First-principles data

r2SCAN gives CoNi2GeAs [Pnma, No. 62] a maximum on-site magnetic moment of 0.81 μ_B, a μ_0M of 0.00 T, an unsigned degree of spin polarisation at E_F of 0.00 % and a ferromagnetic stabilization energy relative to the lowest competing magnetic order of -7 meV per magnetic atom.

r2SCAN predicts that YCoNi4 [F-43m, No. 216] has a maximum on-site magnetic moment of 1.91 μ_B, a μ_0M of 0.50 T, an unsigned degree of spin polarisation at E_F of 73 % and a ferromagnetic stabilization energy relative to the lowest competing magnetic order of 99 meV per magnetic atom.

PBEsol predicts that V6NiGe [Pm-3, No. 200] (remark: the magnetic order is undecided) has a maximum on-site magnetic moment of 0.19 μ_B, a μ_0M of 0.17 T, an unsigned degree of spin polarisation at E_F of 4 % and a ferromagnetic stabilization energy relative to the lowest competing magnetic order of 1 meV per magnetic atom.

r2SCAN predicts that phi-Mn3Al10 has a maximum on-site magnetic moment of 2.35 μ_B, a μ_0M of 0.00 T, an unsigned degree of spin polarisation at E_F of 0.00 % and a ferromagnetic stabilization energy relative to the lowest competing magnetic order of -35 meV per magnetic atom.

r²SCAN+rVV10 gives TiGeNbTe4 [P-1, No. 2] a maximum on-site magnetic moment of 0.37 μ_B, a μ_0M of 0.00 T, an unsigned degree of spin polarisation at E_F of 0.00 % and a ferromagnetic stabilization energy relative to the lowest competing magnetic order of -6 meV per magnetic atom.

r²SCAN+U predicts that AlVBO4 [Pnma, No. 62] has a maximum on-site magnetic moment of 2.25 μ_B, a μ_0M of 0.00 T and a ferromagnetic stabilization energy relative to the lowest competing magnetic order of -20 meV per magnetic atom.

r²SCAN+U predicts that Rb2CoAs2O7 [P-421m] has a maximum on-site magnetic moment of 2.53 μ_B, a μ_0M of 0.00 T and a ferromagnetic stabilization energy relative to the lowest competing magnetic order of -5 meV per magnetic atom.

When BaRuO3 (3C cubic perovskite, Pm-3m) is measured, the saturation moment per atom is 0.16 μB. r2SCAN gives 9R-BaRuO3 [R-3m] (remark: the magnetic order is undecided) a maximum on-site magnetic moment of 0.87 μ_B, a μ_0M of 0.11 T and an unsigned degree of spin polarisation at E_F of 93 %.

HSE06 gives BaCu2O3 [I41/amd, No. 141] a maximum on-site magnetic moment of 0.68 μ_B, a μ_0M of 0.00 T and a ferromagnetic stabilization energy relative to the lowest competing magnetic order of -17 meV per magnetic atom.

r2SCAN predicts that VCoAs [F-43m, No. 216] has a maximum on-site magnetic moment of 1.28 μ_B, a μ_0M of 0.28 T and an unsigned degree of spin polarisation at E_F of 100 %.

r²SCAN+U predicts that TiV3O9 [C2/m, No. 12] (remark: the magnetic order is undecided) has a maximum on-site magnetic moment of 0.70 μ_B, a μ_0M of 0.08 T and a ferromagnetic stabilization energy relative to the lowest competing magnetic order of 0.0 meV per magnetic atom.

r2SCAN predicts that Mn2Ge [Pnma, No. 62] has a maximum on-site magnetic moment of 3.78 μ_B, a μ_0M of 0.00 T, an unsigned degree of spin polarisation at E_F of 0.00 % and a ferromagnetic stabilization energy relative to the lowest competing magnetic order of -41 meV per magnetic atom.

r2SCAN gives Fe7GaAl4 [P4/mmm, No. 123] a maximum on-site magnetic moment of 2.80 μ_B, a μ_0M of 0.56 T, an unsigned degree of spin polarisation at E_F of 19 % and a ferromagnetic stabilization energy relative to the lowest competing magnetic order of -12 meV per magnetic atom.

r2SCAN predicts that ZrMnGe [P4/nmm, No. 129] has a maximum on-site magnetic moment of 3.66 μ_B, a μ_0M of 0.79 T, an unsigned degree of spin polarisation at E_F of 6 % and a ferromagnetic stabilization energy relative to the lowest competing magnetic order of 11 meV per magnetic atom.

r2SCAN gives CrIr3 [P63/mmc, No. 194] a maximum on-site magnetic moment of 1.94 μ_B, a μ_0M of 0.21 T, an unsigned degree of spin polarisation at E_F of 45 % and a ferromagnetic stabilization energy relative to the lowest competing magnetic order of 35 meV per magnetic atom.

r²SCAN+rVV10 gives BiCr2I3 [C2/m] a maximum on-site magnetic moment of 3.72 μ_B, a μ_0M of 0.00 T, an unsigned degree of spin polarisation at E_F of 0.00 % and a ferromagnetic stabilization energy relative to the lowest competing magnetic order of -12.3 meV per magnetic atom.

r²SCAN+U+rVV10 predicts that Ta2VO7 [C2/c, No. 15] (remark: the magnetic order is undecided) has a maximum on-site magnetic moment of 0.86 μ_B, a μ_0M of 0.10 T and a ferromagnetic stabilization energy relative to the lowest competing magnetic order of 0.0 meV per magnetic atom.

r2SCAN gives Gd3O4 [Pnma, No. 62] a maximum on-site magnetic moment of 6.99 μ_B, a μ_0M of 0.00 T and a ferromagnetic stabilization energy relative to the lowest competing magnetic order of -20 meV per magnetic atom.

r2SCAN gives Gd3Mg2AlSi2O12 [I41/acd, No. 142] (remark: the magnetic order is undecided) a maximum on-site magnetic moment of 6.88 μ_B, a μ_0M of 0.00 T and a ferromagnetic stabilization energy relative to the lowest competing magnetic order of -1 meV per magnetic atom.

r2SCAN gives TcPt3 [Pm-3m] (remark: the magnetic order is undecided) a maximum on-site magnetic moment of 2.23 μ_B, a μ_0M of 0.63 T, an unsigned degree of spin polarisation at E_F of 43 % and a ferromagnetic stabilization energy relative to the lowest competing magnetic order of 0.0 meV per magnetic atom.

r²SCAN+U gives Li4Fe4V4O15(OH) [P1, No. 1] (remark: the magnetic order is undecided) a maximum on-site magnetic moment of 3.42 μ_B, a μ_0M of 0.04 T and a ferromagnetic stabilization energy relative to the lowest competing magnetic order of -26.1 meV per magnetic atom.

r2SCAN predicts that Cu3Nb4O14 [P21/c, No. 14] (remark: the magnetic order is undecided) has a maximum on-site magnetic moment of 0.98 μ_B, a μ_0M of 0.05 T, an unsigned degree of spin polarisation at E_F of 100 % and a ferromagnetic stabilization energy relative to the lowest competing magnetic order of -0.7 meV per magnetic atom.

r2SCAN predicts that CuMgWMoO8 [P-1] has a maximum on-site magnetic moment of 0.67 μ_B, a μ_0M of 0.00 T and a ferromagnetic stabilization energy relative to the lowest competing magnetic order of -17 meV per magnetic atom.

Experiment gives KCr4O8 (I4/m) a saturation moment per atom of 0.68 μB. r2SCAN predicts that hollandite-type KCr4O8 has a maximum on-site magnetic moment of 1.94 μ_B, a μ_0M of 0.75 T, an unsigned degree of spin polarisation at E_F of 100 % and a ferromagnetic stabilization energy relative to the lowest competing magnetic order of 10 meV per magnetic atom.

r²SCAN+rVV10 gives TaNb2Te5 [C2/m, No. 12] a maximum on-site magnetic moment of 0.13 μ_B, a μ_0M of 0.00 T, an unsigned degree of spin polarisation at E_F of 0.00 % and a ferromagnetic stabilization energy relative to the lowest competing magnetic order of -6 meV per magnetic atom.

r2SCAN gives K3Co8Te8 [P4/mmm, No. 123] (remark: the magnetic order is undecided) a maximum on-site magnetic moment of 2.05 μ_B, a μ_0M of 0.00 T, an unsigned degree of spin polarisation at E_F of 0.00 % and a ferromagnetic stabilization energy relative to the lowest competing magnetic order of -21 meV per magnetic atom.

r²SCAN+rVV10 gives MnZn2Ga2P4 [P-421m, No. 113] a maximum on-site magnetic moment of 3.70 μ_B, a μ_0M of 0.00 T and a ferromagnetic stabilization energy relative to the lowest competing magnetic order of -343 meV per magnetic atom.

r²SCAN+rVV10 predicts that ZnCrTiSe3S [P4/nmm, No. 129] has a maximum on-site magnetic moment of 3.18 μ_B, a μ_0M of 0.00 T, an unsigned degree of spin polarisation at E_F of 0.00 % and a ferromagnetic stabilization energy relative to the lowest competing magnetic order of -12 meV per magnetic atom.

r²SCAN+U+rVV10 gives Cu5O2(AsO4)2 [P-1, No. 2] a maximum on-site magnetic moment of 0.70 μ_B, a μ_0M of 0.00 T and a ferromagnetic stabilization energy relative to the lowest competing magnetic order of -11.5 meV per magnetic atom.

r²SCAN+rVV10 gives GeTaS4 [Amm2] a maximum on-site magnetic moment of 0.33 μ_B, a μ_0M of 0.00 T, an unsigned degree of spin polarisation at E_F of 0.00 % and a ferromagnetic stabilization energy relative to the lowest competing magnetic order of -28 meV per magnetic atom.

In experiments on CrI2 (Cmc21), the ordered moment is 2.95 μB (for Cr, 8 K, time-of-flight neutron powder diffraction). r²SCAN+rVV10 predicts that CrI2 [Cmc21] has a maximum on-site magnetic moment of 3.68 μ_B, a μ_0M of 0.00 T and a ferromagnetic stabilization energy relative to the lowest competing magnetic order of -9 meV per magnetic atom.

r2SCAN gives Ho4Ga2AlSi2 [Cmcm, No. 63] (remark: 4f moments left out; the magnetic order is undecided) a maximum on-site magnetic moment of 0.11 μ_B, a μ_0M of 0.02 T and an unsigned degree of spin polarisation at E_F of 27 %.